{"compound": "RbAu", "space_group": "Fm-3m", "lab value": "RbAu (Pm-3m): volume 34.64 Å³/atom (diffraction)", "method": "r2SCAN", "volume [Å³ per atom]": 42.1}
{"compound": "IrPSe", "space_group": "No. 61", "method": "r2SCAN", "volume [Å³ per atom]": 16.9}
{"compound": "Al4Si4C7", "space_group": "R-3m", "method": "r2SCAN", "volume [Å³ per atom]": 10.8}
{"compound": "Y2Pt6GaB", "space_group": "R-3m", "method": "r2SCAN", "volume [Å³ per atom]": 17.5}
{"compound": "ZnRhNiTa", "space_group": "No. 119", "method": "PBEsol", "volume [Å³ per atom]": 13.5}
{"compound": "NiFe2", "space_group": "No. 12", "method": "r2SCAN", "volume [Å³ per atom]": 11.5}
{"compound": "HgNaKS2", "space_group": "No. 67", "method": "r2SCAN+rVV10", "volume [Å³ per atom]": 26.7}
{"compound": "BeRbK3P2", "space_group": "No. 160", "method": "PBEsol", "volume [Å³ per atom]": 32.2}
{"compound": "ordered In0.6Ga0.4P0.6Sb0.4", "space_group": "No. 44", "method": "PBEsol", "volume [Å³ per atom]": 26.5}
{"compound": "CaLu0.75Al1.25O4", "space_group": "Pnma", "system": "random alloy", "method": "r2SCAN", "volume [Å³ per atom]": 10.8}
{"compound": "CsGeICl2", "space_group": "Cm", "method": "r2SCAN+rVV10", "volume [Å³ per atom]": 35.5}
{"compound": "ordered In0.2Al0.4Ga0.4Sb", "space_group": "No. 1", "method": "PET-OMat-S (machine-learned potential)", "volume [Å³ per atom]": 31.3}
{"compound": "ScCdGaAl", "space_group": "Pmmm", "method": "SevenNet-l3i5 (machine-learned potential)", "volume [Å³ per atom]": 18.8}
{"compound": "Mn2YSiP", "space_group": "No. 107", "method": "r2SCAN", "volume [Å³ per atom]": 15.0}
{"compound": "Ba4Ge3O10", "space_group": "No. 139", "system": "uniaxial strain ∥ [110]: -0.75%", "method": "PET-MAD-S 1.6+D3(BJ) (machine-learned potential)", "volume [Å³ per atom]": 13.0}
{"compound": "Ti3N", "space_group": "No. 65", "method": "r2SCAN+D3(BJ)-ATM", "volume [Å³ per atom]": 13.5}
{"compound": "Ni2Co3Mo3", "space_group": "No. 25", "method": "PBEsol", "volume [Å³ per atom]": 12.3}
{"compound": "Bi2HgCaBa", "space_group": "No. 36", "method": "r2SCAN+rVV10", "volume [Å³ per atom]": 34.1}
{"compound": "Ni2CuSn", "space_group": "Pmmn", "lab value": "Ni2CuSn (Fm-3m): volume 13.05 Å³/atom (diffraction)", "method": "PET-OMat-S (machine-learned potential)", "volume [Å³ per atom]": 13.3}
{"compound": "UPb6O12", "space_group": "No. 146", "method": "r2SCAN", "volume [Å³ per atom]": 15.7}
{"compound": "B33 TiNi", "system": "biaxially strained by -1% in the (001) plane", "lab value": "unstrained TiNi (P21/m): volume 13.70 Å³/atom (diffraction)", "method": "MACE-MPA-0 (machine-learned potential)", "volume [Å³ per atom]": 13.7}
{"compound": "ordered TaTiGe0.5Si0.5", "space_group": "No. 99", "method": "r2SCAN+SOC", "volume [Å³ per atom]": 15.8}
{"compound": "Zr7Sc20N26", "space_group": "No. 160", "method": "r2SCAN", "volume [Å³ per atom]": 11.8}
{"compound": "In5Ba6", "space_group": "No. 71", "method": "r2SCAN", "volume [Å³ per atom]": 42.1}
{"compound": "In2CdPt9", "space_group": "No. 164", "method": "MACE-MPA-0 (machine-learned potential)", "volume [Å³ per atom]": 16.6}
{"compound": "Ta3S2", "space_group": "No. 139", "lab value": "Ta3S2 (Aem2): volume 18.05 Å³/atom (diffraction)", "method": "vdW-DF3-opt2", "volume [Å³ per atom]": 17.2}
{"compound": "PtS2", "space_group": "No. 166", "lab value": "PtS2 (P-3m1): volume 18.26 Å³/atom (diffraction)", "method": "r2SCAN+rVV10", "volume [Å³ per atom]": 19.9}
{"compound": "Sn3Ge5", "space_group": "P-4m2", "system": "+1.5% biaxial strain in the (110) plane", "method": "PET-MAD-S 1.6 (machine-learned potential)", "volume [Å³ per atom]": 27.9}
{"compound": "Ca5ZnO6", "space_group": "C2/m", "method": "r2SCAN+rVV10", "volume [Å³ per atom]": 12.9}
{"compound": "Nb4N5", "space_group": "No. 87", "lab value": "volume 11.28 Å³/atom (diffraction)", "method": "r2SCAN", "volume [Å³ per atom]": 11.2}
{"compound": "HgCd2Se3", "space_group": "No. 44", "method": "PET-OMat-S (machine-learned potential)", "volume [Å³ per atom]": 30.2}
{"compound": "Br", "space_group": "C2/m", "system": "at 2 GPa", "lab value": "Br (Cmce) at ambient pressure: volume 33.99 Å³/atom (250 K, diffraction)", "method": "PET-OMat-S+D3(BJ) (machine-learned potential)", "volume [Å³ per atom]": 28.9}